First-principles data

cesium mercury chloride (CsHg4Cl5) (space group I4/mmm) | DFT (PBE) | calculated Eg (direct) 1.41 eV
thallium cadmium telluride (Tl4CdTe3) (space group Iba2) | r²SCAN+rVV10 | calculated Eg (direct) 0.76 eV
cesium magnesium nickel chloride (Cs2MgNiCl6) (space group P-3m1) | r²SCAN+rVV10 | calculated Eg (direct) 2.75 eV
cesium lead fluoride (CsPbF3) (space group R3m) | HSE06 hybrid DFT | calculated Eg (direct) 4.36 eV
Ni3Si2O5(OH)4 (space group P31m) | r²SCAN+rVV10 | calculated Eg (direct) 2.75 eV
LiMgAlSe3 (space group Cm) | HSE06 hybrid DFT | calculated Eg (direct) 3.18 eV | ρ_calc 3.37 g cm⁻³ | E_compound − E_competing phases 25 meV per atom
beta-ZrNCl | HSE06+D3 | calculated Eg (direct) 3.19 eV | ρ_calc 4.68 g cm⁻³ | E_compound − E_competing phases -171 meV per atom [measured: smallest direct gap = 3.4 eV (at an unstated temperature, by optical absorption)]
SiH3Br (space group Cmc2_1) | HSE06 hybrid DFT | calculated Eg (direct) 6.04 eV
lithium tin nitride (LiSnN) (space group R-3m) | HSE06 hybrid DFT | calculated Eg (direct) 1.78 eV
NaScAs2O7 (space group C2) | HSE06 hybrid DFT | calculated Eg (direct) 5.91 eV
potassium iron oxide (KFeO2) (space group Pna2_1) | r²SCAN+U | calculated Eg (direct) 3.65 eV
TlInTeSe (space group Fmmm) | HSE06 hybrid DFT | calculated Eg (direct) 1.03 eV
Li2ZnIn2S5 (space group P-1) | HSE06 hybrid DFT | calculated Eg (direct) 1.79 eV
copper tantalum vanadium sulfide (Cu6TaVS8) (space group P-4m2) | HSE06 hybrid DFT | calculated Eg (direct) 2.35 eV
CsRbBr6 (space group P21) | HSE06 hybrid DFT | calculated Eg (direct) 2.89 eV
sodium chromium telluride (NaCrTe2) (space group P-3m1) | HSE06 hybrid DFT | calculated Eg (direct) 1.46 eV
LaSb3F12 (space group R3m) | HSE06 hybrid DFT | calculated Eg (direct) 6.56 eV
thallium lead fluoride (Tl3PbF5) (space group P4/nmm) | HSE06 hybrid DFT | calculated Eg (direct) 3.78 eV
cesium sodium palladium phosphide (CsNaPdP2) (space group C2/m) | HSE06 hybrid DFT | calculated Eg (direct) 1.85 eV
copper chloride (CuCl) (space group P-3m1) | HSE06 hybrid DFT | calculated Eg (direct) 2.79 eV [measured: CuCl (F-43m): band gap = 3.4 eV (4 K)]
LaCuS2 (space group P21/c) | r2SCAN meta-GGA | calculated Eg (direct) 1.53 eV
CdMn2OSe2 (space group I-4m2) | r²SCAN+rVV10 | calculated Eg (direct) 1.36 eV
lithium aluminum chromium oxide (Li2AlCrO4) (space group R-3m) | HSE06 hybrid DFT | calculated Eg (direct) 5.17 eV | ρ_calc 3.88 g cm⁻³
SnIBr (space group Imma) | HSE06 hybrid DFT | calculated Eg (direct) 1.51 eV